Calculated properties

| crystal | space group | case | method | remark | result | experimental value |
|---|---|---|---|---|---|---|
| monoclinic HfO$_{2}$ | - | defect pair of a nitrogen-on-oxygen substitution and an oxygen vacancy | HSE06 | - | binding energy E$_{b}$ (energy released on pairing) for N$_{\mathrm{O}}^{2+}$ + V$_{\mathrm{O}}^{2+}$ ⇌ (N$_{\mathrm{O}}$–V$_{\mathrm{O}}$)$^{4+}$ -0.40 eV; binding energy E$_{b}$ (energy released on pairing) for N$_{\mathrm{O}}^{+}$ + V$_{\mathrm{O}}^{2+}$ ⇌ (N$_{\mathrm{O}}$–V$_{\mathrm{O}}$)$^{3+}$ 0.19 eV; binding energy E$_{b}$ (energy released on pairing) for N$_{\mathrm{O}}^{-}$ + V$_{\mathrm{O}}^{2+}$ ⇌ (N$_{\mathrm{O}}$–V$_{\mathrm{O}}$)$^{+}$ 0.95 eV; binding energy E$_{b}$ (energy released on pairing) for N$_{\mathrm{O}}^{-}$ + V$_{\mathrm{O}}^{+}$ ⇌ (N$_{\mathrm{O}}$–V$_{\mathrm{O}}$)$^{0}$ 0.54 eV; binding energy E$_{b}$ (energy released on pairing) for N$_{\mathrm{O}}^{-}$ + V$_{\mathrm{O}}^{0}$ ⇌ (N$_{\mathrm{O}}$–V$_{\mathrm{O}}$)$^{-}$ 0.14 eV; binding energy E$_{b}$ (energy released on pairing) for N$_{\mathrm{O}}^{-}$ + V$_{\mathrm{O}}^{-}$ ⇌ (N$_{\mathrm{O}}$–V$_{\mathrm{O}}$)$^{2-}$ -0.13 eV | - |
| In3 K2 | I4/mmm | - | HSE06 | - | calculated min. direct gap 0.71 eV; calculated electronic band gap E$_{g}$ with SOC included 0.49 eV | - |
| Cr1 O6 Rh1 Ti1 | P4$_{2}$nm | - | r²SCAN+U | - | density of states at the Fermi energy 0.17 per eV per atom | - |
| Ba2 O12 Pt3 Sb1 | R-3m | - | r2SCAN | - | absolute local spin moment on Pt including SOC 0.25 μ_B; spin contribution to the total magnetic moment with SOC 2.56 μB per formula unit | - |
| Fe1 Ni2 | Cmmm | - | r2SCAN | - | E$_{f}$ -0.1 eV per atom | - |
| Cr8 Cu3 Ga1 Se16 | R3m | - | r2SCAN | - | average Bader volume of Cu 15.1 Å^3; average Bader volume of Ga 15.0 Å^3; average Bader volume of Cr 10.6 Å^3; average Bader volume of Se 26.4 Å^3 | - |
| As1 Be1 Cs1 | P-6m2 | - | LDA | doubtful: it includes the strain energy of another functional's geometry | ΔE relative to C2/m 81.78 meV/atom | - |
| As2 Ni1 Sc1 | I4/mmm | - | r2SCAN | - | calculated bandgap energy 0.0 eV | - |
| amorphous Zn46In31Al23 oxide | - | - | r²SCAN+rVV10 | a learned potential made the glass | dens. 5.463 g/cc; Young modulus 105.078 GPa; average coordination number of the cations 4.685; average bond distance 2.010 Å; formation energy per atom -2.021 eV per atom | - |
| Ag1 Ca1 In4 Mg2 | R-3m | - | r2SCAN | - | electric field gradient V$_{zz}$ at Ca -0.41 ×10²¹ V/m²; asymmetry parameter of the electric field gradient at Ca 0.00; magnitude of the Ca quadrupole coupling constant 0.402 MHz; position of the highest-frequency peak in the calcium NQR spectrum 0.086 MHz; electric field gradient V$_{zz}$ at Mg 0.95 ×10²¹ V/m²; asymmetry parameter of the electric field gradient at Mg 0.00 | - |
| Ta3NbGe2C2 | P3m1 | - | r2SCAN | - | reflectance at 450 nm 49 %; reflectance at 550 nm 50 %; reflectance at 633 nm 54 %; reflectance at 650 nm 55 % | - |
| Ta2V3Si | P63/mmc | (10-13) surface | r2SCAN | - | surface energy per unit area 2.9 J m⁻² | - |
| Al3 As4 B2 Sb1 | Imm2 | - | PET-OMat-S (machine-learned potential) | - | lowest ω$_{opt}$(Γ) (< 0 if imaginary) 62.45 1/cm | - |
| RuIrF6 | R-3 | - | r2SCAN | - | magnetic ordering (Curie) temperature 3.0 K; mean-field transition temperature T$_{MF}$ 3.6 K; Θ$_{CW}$ 3.6 K; energy width of the spin-wave spectrum 3.8 meV; D$_{sw}$ 15 meV Å²; exchange stiffness constant A$_{ex}$ 0.06 pJ/m | - |
| Li5SbO5 | C2/m | - | r2SCAN | - | volume 10 Å³ per atom | volume = 9.64 Å³/atom (diffraction) |
| F6 Fe1 Hf1 | Immm | - | PBEsol+U | - | total (electronic + ionic) dielectric constant 6 | - |